Simulation summary

Compound  Symmetry  Case  Method  Remark  Result  lab value
hexagonal RbYO2  P6_3/mmc, No. 194  -  HSE  -  calculated Eg 5.4 eV  -
trigonal Ca2SbO3(OH)3  P31m, No. 157  -  r²SCAN  -  formation energy from the elements -2.0 eV/atom  -
orthorhombic Mn2O3(OH)  Pmc2_1, No. 26  -  r²SCAN  -  largest atom-resolved magnetic moment 3.18 μ_B; magnetization 0.00 T; energy change from FM to the most stable non-FM ordering -57 meV per magnetic atom  -
rhombohedral SbBiSeTe2  R3m, No. 160  free-standing 2D crystal, 3 layers  PET-OMat-S+D3(BJ) (machine-learned potential)  -  energy of cleavage 0.4 J m⁻²  -
Sr3CaS4  Pm-3m  -  GGA-PBE  -  elastic-constant Debye temperature TD 349.2 K; hole effective mass (harmonic mean over directions) 0.512 m_0  -
orthorhombic KThSe4  Pmmm, No. 47  -  r2SCAN+rVV10  -  lowest plasma energy ħω_p over all polarisations 0.22 eV; total solar absorptance of a smooth, flat surface 59 %; plasmonic FOM (−Re ε/Im ε) at 633 nm 0.07; reflectance at 633 nm 41 %  -
MoS2 grown at 700 °C (anion share 1) with Nb at a doping level of 10^20.3 cm⁻³  -  -  VASP (PBEsol)  -  log₁₀(p/cm⁻³) 20.30; acceptor energy level 0.0980 eV; solid solubility as log10(atoms/cm³) 20.63; supersaturation expressed as a chemical potential difference -0.178 eV  -
monoclinic In2Sb2Se3Te3  Cm, No. 8  free-standing 2D crystal, 2 layers  PET-MAD-S 1.6+D3(BJ) (machine-learned potential)  -  energy of cleavage 0.4 J m⁻²  -
β-Mg2Si  -  -  B3LYP  -  calculated Eg 1.1 eV  band gap 0.77 eV (cubic)
monoclinic Hf2Sn3O10  C2/m, No. 12  -  r²SCAN  -  mass density 7.97 g/cm3; atomisation energy per atom 5.91 eV/atom  -
LiF  -  -2% biaxial strain in the (111) plane  PBEsol0  -  calculated Eg 12.4 eV  unstrained LiF (rock salt, Fm-3m): band gap 13.7 eV (mostly low-temperature values)
orthorhombic YMoIBr5  F222, No. 22  -  r²SCAN  -  formation energy from the elements -1.4 eV/atom  -
rhombohedral MgSnBi2  R3m, No. 160  -  GGA-PBE  -  V/N 38 Å³/atom  -
ScMoC2  P63/mmc  -  r²SCAN  -  vF (rms) 3.31 10⁵ m/s  -
monoclinic CoPd2Se4  C2/m, No. 12  -  r²SCAN  the magnetic order is undecided  largest atom-resolved magnetic moment 1.07 μ_B; magnetization 0.08 T; absolute DOS spin polarization at EF 11 %; energy change from FM to the most stable non-FM ordering 3 meV per magnetic atom  -
wurtzite MgTe  P63mc  -  r2SCAN+rVV10  -  calculated minimum vertical gap between the valence and conduction bands 3.15 eV  band gap 3.49 eV (β, wurtzite, direct)
orthorhombic KCu3S3  Fmmm, No. 69  -  r2SCAN+rVV10  -  mass density 3.89 g/cm3; energy relative to the most stable decomposition products 43 meV per atom; atomisation energy per atom 3.76 eV/atom; N(EF) 0.67 per eV per atom  -
tetragonal Mn3Al5  I4/mmm, No. 139  -  r²SCAN  -  largest atom-resolved magnetic moment 3.16 μ_B; magnetization 0.29 T; absolute DOS spin polarization at EF 24 %; energy change from FM to the most stable non-FM ordering -41 meV per magnetic atom  -
orthorhombic CuMgVO4  Cmcm, No. 63  temperature: 300  Boltzmann equation in r2SCAN  -  mean relative spectral width of the phonon modes at 300 K from Boltzmann transport theory at the r²SCAN level 13.4 %  -
orthorhombic Ca3B10C4  Amm2, No. 38  no spin  r²SCAN  -  formation energy from the elements -0.4 eV/atom  -
triclinic VOICl6  P-1, No. 2  -  r2SCAN+D4  -  mass density 2.80 g/cm3; energy relative to the most stable decomposition products 42 meV per atom  -
LaAuSb2  P4/nmm  -  anisotropic Eliashberg theory in PBEsol  -  anisotropic Eliashberg Tc 1.3 K  superconducting temperature 0.64 K (in the charge-density-wave state, by resistivity, specific heat and susceptibility)
D022 TiAl3  -  -  GGA-PBEsol  -  lowest zone-center optical phonon frequency (negative if imaginary) 202.9 cm^-1; ab-plane electron-phonon resistivity at 300 K 9.733 μΩ cm; ρc (phonon-limited, 300 K) 10.49 μΩ cm; total EPC strength λ 0.161; mean free path of electrons at 300 K 15.32 nm  TiAl3 (I4/mmm): resistivity 20 μΩ cm (film, approximate value)
MoFeB2  Pnma  -  r²SCAN  -  largest atom-resolved magnetic moment 1.98 μ_B; magnetization 0.00 T; absolute DOS spin polarization at EF 0.0 %; energy change from FM to the most stable non-FM ordering -20 meV per magnetic atom  -